First-principles data

crystal & symmetry & system & lab value & theory & atomic volume [Å3/atom] \\
\hline
ZnO & - & +1.2% biaxial strain in the (0001) plane & unstrained ZnO (P63mc): volume = 11.90 Å³/atom (298 K, diffraction) & DFT-PBE & 12.4 \\
CsNaMn$_2$As$_2$ & No. 129 & - & - & r²SCAN+rVV10 & 24.2 \\